| crystal | symmetry | method | result | experimental value |
|---|---|---|---|---|
| FeO (ferrous oxide) | No. 2 | r²SCAN+U | volume per atom 10 Å^3/atom | FeO (R-3m): volume 10.07 Å³/atom (8 K, diffraction) |
| Al5 La1 Y4 | No. 123 | r2SCAN | Al 3p orbital occupancy per atom 2.1; occupied Al 3p band center relative to the Fermi level -2.13 eV | - |
| As3 In5 S3 | No. 25 | r²SCAN+rVV10 | Pugh's ratio B/G 2.50; vl 3.42 km s⁻¹; transverse acoustic velocity 1.75 km s⁻¹; Debye velocity 1.96 km s⁻¹; Debye temperature (ΘD) 192 K; minimum lattice thermal conductivity κ_min 0.42 W m⁻¹ K⁻¹ | - |
| Ca1 Ni1 Pd6 | No. 225 | r2SCAN | formation energy -0.2 eV/atom | - |